DFT results

Q: What does HSE give for Be2Mg2SeTe3 (space group R3m)?
A: The E_f is -0.8 eV atom⁻¹.

Q: What does rSCAN give for Mn2GaC MAX phase (remark: doubtful: it includes the strain energy of another functional's geometry)?
A: The E_f is -0.2 eV atom⁻¹.

Task: estimate the r²SCAN result for MgAl2 (space group Fd-3m).
Answer: E_f 0.0 eV atom⁻¹

Q: What does PET-OMat-S (machine-learned potential) give for W3MoC2Si2 (space group P3m1)?
A: The E_f is 0.0 eV atom⁻¹.

Q: What does r²SCAN give for TiNb4Ge3 (space group I4/mcm)?
A: The E_f is -0.6 eV atom⁻¹.

Task: estimate the r²SCAN result for Ca12MgZn5 (space group Immm).
Answer: E_f -0.1 eV atom⁻¹

Task: estimate the r²SCAN+U result for Mn3B7O13Cl (space group F-43c).
Answer: E_f -2.5 eV atom⁻¹

Q: What does PBE0 give for SbTeI (space group C2/m)?
A: The E_f is -0.3 eV atom⁻¹.
When it is measured, the formation enthalpy is -55.9 kJ/mol (at 298 K, by electromotive force measurements).

Q: What does r²SCAN give for Y5ZnSe4 (space group I4/m)?
A: The E_f is -1.7 eV atom⁻¹.

Task: estimate the r²SCAN+SOC result for BaCaSiBi (space group Pmmm).
Answer: E_f -0.4 eV atom⁻¹

Q: What does r²SCAN give for Mn4NiCu4 (space group I4/mmm)?
A: The E_f is 0.0 eV atom⁻¹.

Q: What does PET-OMAD-S (machine-learned potential) give for Cd2GeSiAsP3 (space group P1)?
A: The E_f is -0.1 eV atom⁻¹.